First-principles data

DFT-LDA run on Sn2GeSeS2 in Cm finished: volume = 23 Å³ per atom
DFT (PBEsol) run on NaBe2Zn2P3 in R3m, R3m order with 67% unlike pairs finished: volume = 16 Å³ per atom
r2SCAN meta-GGA run on Li3Ag6In in P21/m finished: volume = 17 Å³ per atom
r2SCAN+rVV10 run on BaSrPdZn in R3m finished: volume = 35 Å³ per atom
MACE-MPA-0 (machine-learned potential) run on SiGe2P4 in Fd-3m finished: volume = 19 Å³ per atom
r2SCAN meta-GGA run on CaPdGe in Imm2 finished: volume = 20 Å³ per atom
r2SCAN meta-GGA run on Ca2LuSbO6 in C2/m finished: volume = 13 Å³ per atom
r2SCAN+U run on alpha-Cu3V2O8 in P-1 finished: volume = 12 Å³ per atom [experimental value: volume = 11.98 Å³/atom (diffraction)]
r2SCAN+rVV10 run on BiTeBr in P3m1 finished: volume = 35 Å³ per atom
DFT (PBEsol) run on Ca2Rh2Sb in C2/c finished: volume = 21 Å³ per atom
DFT (PBEsol) run on Y2Pt3Pd3 in Pmmm, +3% isotropic strain within the (001) plane finished: volume = 17 Å³ per atom
SCAN+rVV10 run on In2O in P-3m1 finished: volume = 20 Å³ per atom
r2SCAN meta-GGA run on Sr2YPd4Ga3 in P-4m2 finished: volume = 21 Å³ per atom
r2SCAN+rVV10+SOC run on MgBeSi2As4 in I-4 finished: volume = 21 Å³ per atom
r2SCAN meta-GGA run on LiCd3Co4Mn8S16 in P-4m2 finished: volume = 21 Å³ per atom
r2SCAN meta-GGA run on BaCoP in Cmce finished: volume = 22 Å³ per atom